{"formula": "BaWO4", "sg": "Cmcm", "xc": "PET-OMAD-S (machine-learned potential)", "cell volume per atom [Å3/atom]": 14.0}
{"formula": "film of MoP2 (010) (Cmc21) on SrPd5 (11-21) (P6/mmm)", "xc": "r2SCAN+rVV10", "work of separation [J/m2]": 2.81, "shortest distance across the interface [Å]": 2.18, "contact potential difference Φ(MoP2) − Φ(SrPd5) [eV]": 0.80}
{"formula": "O1-nickel(IV) oxide", "sg": "#164", "xc": "r2SCAN+U+rVV10", "c_v at 298 K [J/g·K]": 0.529}
{"formula": "AgIn5 intermetallic", "sg": "#140", "xc": "r2SCAN+D3(BJ)", "cell volume per atom [Å3/atom]": 24.3}
{"formula": "film of PbTe (111) (Fm-3m) on SnSe (100) (Pnma)", "xc": "r2SCAN+rVV10", "work of separation [J/m2]": 0.367, "shortest distance across the interface [Å]": 3.42, "interface dipole [eV]": 0.213}
{"formula": "SrGeV2O8", "sg": "C2/m", "case": "(110) surface, 9.2 Å film", "xc": "DFT-HSE06", "average distance from each atom to its closest neighbor [Å]": 1.766, "film thickness measured between the outermost atomic centers [Å]": 11.25, "shortest interatomic distance d_min [Å]": 1.571}
{"formula": "Cd3Zn3S2Se4", "sg": "Pm", "xc": "PET-MAD-S 1.6 (machine-learned potential)", "enthalpy of formation [eV atom⁻¹]": -0.82}
{"formula": "GaS", "sg": "R-3m", "xc": "evGW@r2SCAN", "calculated min. direct gap [eV]": 3.291, "measured": "GaS (3-layer polytype, R-3m): band gap 2.55 eV (film, room-temperature photoluminescence)"}
{"formula": "Mn3Zn2Ga2 intermetallic", "sg": "#12", "xc": "PET-OMat-S (machine-learned potential)", "frequency of the lowest Γ-point optical mode (negative values denote imaginary frequencies) [cm^-1]": 100.1}
{"formula": "Na3LaO3", "sg": "P-31m", "xc": "DFT-r2SCAN", "cell volume per atom [Å3/atom]": 15.7}
{"formula": "Ca3Si2P4", "sg": "#14", "case": "n-type carriers", "xc": "HSE06 + spin-orbit coupling", "S at carrier concentration 1e+18 cm⁻³ and T = 900 K [uV/K]": -661, "S at carrier concentration 1e+19 cm⁻³ and T = 900 K [uV/K]": -463, "S at carrier concentration 1e+20 cm⁻³ and T = 900 K [uV/K]": -268, "S at carrier concentration 1e+21 cm⁻³ and T = 900 K [uV/K]": -94}
{"formula": "Cd3MgS2Se2", "sg": "Cmmm", "case": "+1% uniaxial strain along [010]", "xc": "SOGGA11", "elastic strain energy [meV atom⁻¹]": 0.588, "uniaxial normal stress (compression negative) [GPa]": 1.197}
{"formula": "FePS", "sg": "#14", "case": "oxygen substitutional on sulfur, growth conditions most conducive to defect formation", "xc": "r2SCAN with HSE06 band edges", "remark": "further charges may be stable", "defect formation energy E^f for a mid-gap Fermi level [eV]": 2.40}
{"formula": "CuZrCoB amorphous alloy (atomic ratio Cu:Zr:Co:B = 55:16:13:16)", "xc": "DFT-r2SCAN", "remark": "a learned potential made the glass; this method failed its lab check", "lattice thermal conductivity κ_L at 300 K [W/mK]": 0.72}
{"formula": "lanthanum cobalt arsenide La2Co12As7", "sg": "#174", "xc": "DFT-r2SCAN", "Fermi-level density of states [per eV per atom]": 0.44}
{"formula": "Mg2MnMoO6", "sg": "P1", "xc": "r2SCAN+U and HSE06", "static dielectric constant": 18.6}
{"formula": "NaLuS2 (sodium lutetium sulfide)", "sg": "#166", "case": "sodium-on-lutetium antisite defect, growth conditions most conducive to defect formation", "xc": "r2SCAN with HSE06 band edges", "remark": "further charges may be stable", "defect formation energy E^f for a mid-gap Fermi level [eV]": -0.17}
{"formula": "Fm-3m MgS(100) on Pn-3m SiC2N4(110)", "xc": "r2SCAN+rVV10 with HSE06 band edges", "valence band lineup (MgS measured from SiC2N4) [eV]": 0.733, "conduction band lineup (MgS measured from SiC2N4) [eV]": -0.996}
{"formula": "barium zinc gallium germanide BaZnGa2Ge", "sg": "#44", "xc": "DFT-r2SCAN", "avg. Bader vol. (Ba) [Å³]": 25.8, "avg. Bader vol. (Zn) [Å³]": 18.2, "avg. Bader vol. (Ga) [Å³]": 20.5, "avg. Bader vol. (Ge) [Å³]": 25.1}
{"formula": "Pb2ZrTiO6", "sg": "R3", "xc": "DFT-r2SCAN", "elastic stiffness constant C15 [GPa]": 1.3}
{"formula": "tantalum titanium nitride TaTiN", "sg": "#157", "xc": "r2SCAN-L", "cell volume per atom [Å3/atom]": 12.8}
{"formula": "Ca4H6O", "sg": "#137", "xc": "DFT-r2SCAN", "cell volume per atom [Å3/atom]": 14.3}
{"formula": "Na2OsCl6", "sg": "R-3", "case": "-1.5% biaxial strain in the (0001) plane", "xc": "HSE12s", "remark": "doubtful", "calculated bandgap energy [eV]": 1.77}
{"formula": "MnFe3Co3Pt intermetallic", "sg": "#99", "xc": "PBEsol+DMFT", "remark": "not the ground state", "max. long-lived d moment (PM state) [μ_B]": 3.222, "maximum short-time (τ = 0) d-shell moment [μ_B]": 3.473}
{"formula": "zirconium indium nitride Zr2InN", "sg": "#166", "xc": "r2SCAN-L", "mean density of states in a window of roughly ±0.2 eV centred on E_F [states/eV per atom]": 0.449, "Fermi-surface average of v_F [10⁵ m/s]": 3.769}
{"formula": "barium nickel fluoride Ba6Ni7F26", "sg": "#71", "xc": "DFT-HSE06", "highest Ni on-site moment magnitude within atom-centered spheres [μ_B]": 1.75}
{"formula": "Ba2Ca intermetallic", "sg": "#139", "xc": "DFT-r2SCAN", "mass density [g cm⁻³]": 2.95}
{"formula": "LaPuCd2Sb2O2", "sg": "#99", "xc": "DFT-r2SCAN", "average La Bader charge [e]": 1.99, "average Pu Bader charge [e]": 1.96, "average Cd Bader charge [e]": 0.30, "average Sb Bader charge [e]": -0.91, "average O Bader charge [e]": -1.36}
{"formula": "Be2C (111) (Fm-3m) grown on GaAs (111)B (F-43m)", "xc": "r2SCAN+rVV10 with HSE06 band edges", "valence band lineup (Be2C measured from GaAs) [eV]": 0.283, "conduction band lineup (Be2C measured from GaAs) [eV]": 0.886}
{"formula": "La2Co2Ge2N", "sg": "#12", "xc": "r2SCAN + spin-orbit coupling", "spin magnetization [T]": 0.22}
{"formula": "magnesium gallium molybdenum oxide MgGaMoO4", "sg": "#74", "xc": "r2SCAN+U", "energy above the convex hull [meV atom⁻¹]": 0.0, "mass density [g cm⁻³]": 5.49}
{"formula": "EuAuTeF", "sg": "#129", "xc": "DFT-r2SCAN", "polycrystalline transverse sound velocity [km/s]": 1.047, "θ_D from the mean sound velocity [K]": 126.5}